Simulation summary

triclinic C<sub>6</sub>H<sub>8</sub>O<sub>6</sub>U (P-1)
functional: r2SCAN+rVV10
6d-projected electron count per U site in the occupied bands: 1.7
occupied U 6d band center relative to the valence band maximum: -3.15 eV
5f-projected electron count per U site in the occupied bands: 2.6
occupied U 5f band center relative to the valence band maximum: -1.25 eV
1s-projected electron count per H site in the occupied bands: 0.7
occupied H 1s band center relative to the valence band maximum: -3.61 eV

V2NH (R-3m)
functional: DFT-PBEsol
G: 150 GPa
Young's modulus of elasticity: 380 GPa

triclinic K<sub>4</sub>Ni<sub>3</sub>O<sub>6</sub> (P1)
functional: r2SCAN+U
G: 18.4 GPa
Young's modulus of elasticity: 48.2 GPa
lateral contraction ratio ν: 0.31
ρ: 3.37 g/cm³
bulk modulus: 40.8 GPa
universal anisotropy index A^U: 1.8

L21 Co<sub>2</sub>FeAl, -3% biaxial strain in the (001) plane
functional: DFT-PBEsol
DOS within ~0.2 eV of E<sub>F</sub>: 0.375 states/eV per atom
average band velocity magnitude at E<sub>F</sub>: 4.608 10⁵ m/s
spin polarisation near the Fermi level: 15.53 %
largest local spin magnetic moment μ<sub>spin</sub>: 2.700 μ_B
strain energy: 17.03 meV per atom
avg. in-plane stress (+ = tension): -8.036 GPa
lab value: CoFe0.5Al0.5 (Pm-3m): ordered moment 2.68 μB (film, 10 nm, for Fe, 300 K, XMCD sum rules)

Rb2TlYCl6 (P21/c)
functional: r2SCAN+rVV10
theoretical energy band gap: 4.62 eV

monoclinic PbCdSn<sub>4</sub>S<sub>6</sub> (P2/m), at 2 GPa
functional: DFT (r2SCAN)
mean atomic volume: 23.5 Å³ per atom

tetragonal ScMg<sub>2</sub>Co (P4mm)
functional: DFT (r2SCAN)
3d-projected electron count per Sc site in the occupied bands: 2.1
normalized first moment of the occupied Sc 3d projected density of states about E<sub>F</sub>: -1.47 eV
3d-projected electron count per Co site in the occupied bands: 8.0
normalized first moment of the occupied Co 3d projected density of states about E<sub>F</sub>: -1.80 eV

tetragonal Y<sub>5</sub>Co<sub>2</sub>Pt (I4/mcm)
functional: DFT (r2SCAN)
average Bader volume of Y: 18.5 Å^3
average Bader volume of Co: 26.0 Å^3
average Bader volume of Pt: 41.4 Å^3

tetragonal RbCaBr<sub>2</sub>F (P4/mmm)
functional: r2SCAN+rVV10
distance to the convex hull: 73 meV per atom
energy of cohesion: 4.11 eV atom⁻¹
ρ: 3.51 g/cm³

tetragonal CrAuAl<sub>2</sub> (P4/mmm)
functional: DFT (r2SCAN)
mean Bader charge on chromium atoms: 0.35 e
mean Bader charge on gold atoms: -2.51 e
mean Bader charge on aluminum atoms: 1.08 e

monoclinic Sr<sub>3</sub>Ag<sub>3</sub>Sn (C2/m), 119Sn Mössbauer spectrum
functional: DFT (r2SCAN)
Sn isomer shift δ (vs. CaSnO<sub>3</sub> or SnO<sub>2</sub>): 1.91 mm/s
quadrupole splitting (QS) at the Sn site: -0.54 mm/s
V<sub>zz</sub> at the Sn nucleus: 6.56 ×10²¹ V/m²
asymmetry parameter of the electric field gradient at Sn: 0.04

Sr3Y(BO3)3 (R-3), electrons
functional: r2SCAN + SOC
Seebeck coefficient (1e+18 cm⁻³ doping, 600 K): -510 μV K⁻¹
Seebeck coefficient (1e+19 cm⁻³ doping, 600 K): -314 μV K⁻¹
Seebeck coefficient (1e+20 cm⁻³ doping, 600 K): -136 μV K⁻¹
Seebeck coefficient (1e+21 cm⁻³ doping, 600 K): -29 μV K⁻¹

monoclinic ScRh<sub>3</sub>Al (C2/m)
functional: hybrid DFT (HSE06)
theoretical energy band gap: 0.00 eV

trigonal SrTmIO<sub>6</sub> (P-31c)
functional: DFT (r2SCAN)
m* of holes parallel to the (001) plane: 4.5 m₀
hole eff. mass (c direction): 9.1 m₀

Ca5Ge2N6 (C2/c)
functional: hybrid DFT (HSE06)
theoretical E<sub>g</sub> (direct): 3.36 eV

Y2CdGe2 (P4/mbm), electrons
functional: r2SCAN + SOC
remark: The undoped crystal's own electrons and holes change the coefficient by 10 μV/K or more up to 10²¹ per cm³ at 300 K, up to 10²¹ at 600 K and up to 10²¹ at 900 K, and the second set's often at heavier doping and lower temperature too. Those values, of which some even have their sign reversed, hang on the overlap, and on giving electrons and holes the same relaxation time. r2SCAN can close a real gap. HSE06 gives these bands no gap
Seebeck coefficient (1e+18 cm⁻³ doping, 600 K): 1 μV K⁻¹
Seebeck coefficient (1e+19 cm⁻³ doping, 600 K): 1 μV K⁻¹
Seebeck coefficient (1e+20 cm⁻³ doping, 600 K): 1 μV K⁻¹
Seebeck coefficient (1e+21 cm⁻³ doping, 600 K): 4 μV K⁻¹